First-principles data

1. triclinic As2O13V4 [No. 1]: hybrid DFT (HSE06) high-frequency dielectric constant ε∞ 4.71, n 2.17, Δn 0.179, sub-bandgap reflectance 0.136, electronic contribution to the polarizability 27.6 Å³ per formula unit
2. Cd2TeS [R3m]: r2SCAN and r2SCAN+rVV10 high-frequency dielectric constant ε∞ 6.88, lattice contribution to the permittivity ε_latt 3.62, n 2.62, Δn 0.047, sub-bandgap reflectance 0.201, electronic contribution to the polarizability 18.7 Å³ per formula unit
3. 6H-F3RbZn: DFT (r2SCAN) high-frequency dielectric constant ε∞ 2.32, lattice contribution to the permittivity ε_latt 4.89, n 1.52, Δn 0.006, sub-bandgap reflectance 0.043, electronic contribution to the polarizability 5.26 Å³ per formula unit; vs measured: F3RbZn (Pm-3m): refractive index 1.508 (powder, at 589 nm, grain immersion)
4. orthorhombic BeSe2Zn [No. 26]: hybrid DFT (HSE06) high-frequency dielectric constant ε∞ 5.79, n 2.41, Δn 0.037, sub-bandgap reflectance 0.170, electronic contribution to the polarizability 11.7 Å³ per formula unit
5. Bi5Nb3O15 [Pnc2]: hybrid DFT (HSE06) high-frequency dielectric constant ε∞ 5.25, n 2.29, Δn 0.095, sub-bandgap reflectance 0.154, electronic contribution to the polarizability 45.3 Å³ per formula unit
6. cubic ClCsO4: DFT (r2SCAN) high-frequency dielectric constant ε∞ 2.11, lattice contribution to the permittivity ε_latt 2.53, n 1.45, Δn 0.000, sub-bandgap reflectance 0.034, electronic contribution to the polarizability 7.93 Å³ per formula unit; vs measured: ClCsO4 (Pnma): refractive index 1.479 (at 589 nm)
7. K2SnSe3 [P-1]: r2SCAN and r2SCAN+rVV10 high-frequency dielectric constant ε∞ 4.31, lattice contribution to the permittivity ε_latt 3.23, n 2.08, Δn 0.142, sub-bandgap reflectance 0.123, electronic contribution to the polarizability 24.4 Å³ per formula unit
8. triclinic CuSO4·H2O [No. 2]: r2SCAN and HSE06 high-frequency dielectric constant ε∞ 2.75, lattice contribution to the permittivity ε_latt 3.26, n 1.66, Δn 0.089, sub-bandgap reflectance 0.061, electronic contribution to the polarizability 7.80 Å³ per formula unit
9. tetragonal Mo2O6Ta [No. 136]: hybrid DFT (HSE06) high-frequency dielectric constant ε∞ 8.00, minimum optical phonon frequency at q = 0 80 1/cm, wavenumber of the highest vibrational mode at the Brillouin zone center with TO–LO splitting 823 1/cm
10. RbPd2F5 [Imma]: r2SCAN and HSE06 high-frequency dielectric constant ε∞ 2.81, lattice contribution to the permittivity ε_latt 3.51, n 1.67, Δn 0.078, sub-bandgap reflectance 0.064, electronic contribution to the polarizability 11.7 Å³ per formula unit
11. anatase-type NOTa: hybrid DFT (HSE06) high-frequency dielectric constant ε∞ 6.12, n 2.47, Δn 0.015, sub-bandgap reflectance 0.180, electronic contribution to the polarizability 5.91 Å³ per formula unit
12. orthorhombic BFe3O6 [No. 62]: hybrid DFT (HSE06) high-frequency dielectric constant ε∞ 5.00, n 2.24, Δn 0.100, sub-bandgap reflectance 0.146, electronic contribution to the polarizability 13.1 Å³ per formula unit
13. monoclinic Al2InN3 [No. 9]: DFT (r2SCAN) high-frequency dielectric constant ε∞ 5.11, lattice contribution to the permittivity ε_latt 4.26, n 2.26, Δn 0.027, sub-bandgap reflectance 0.150, electronic contribution to the polarizability 9.87 Å³ per formula unit
14. orthorhombic O3PbZr [No. 38]: r2SCANh high-frequency dielectric constant ε∞ 5.20, minimum optical phonon frequency at q = 0 -82 1/cm, wavenumber of the highest vibrational mode at the Brillouin zone center with TO–LO splitting 689 1/cm; vs measured: O3PbZr (Pbam): electronic permittivity 4.8
15. CaBi2SnO6 [R3]: DFT (r2SCAN) high-frequency dielectric constant ε∞ 5.04, lattice contribution to the permittivity ε_latt 29.5, n 2.24, Δn 0.060, sub-bandgap reflectance 0.147, electronic contribution to the polarizability 20.3 Å³ per formula unit
16. rhombohedral C4O12SrZn3 [No. 155]: DFT (r2SCAN) (remark: has imaginary modes) high-frequency dielectric constant ε∞ 3.01, n 1.74, Δn 0.196, sub-bandgap reflectance 0.072, electronic contribution to the polarizability 20.2 Å³ per formula unit, highest LO frequency of the IR-active modes 1603 1/cm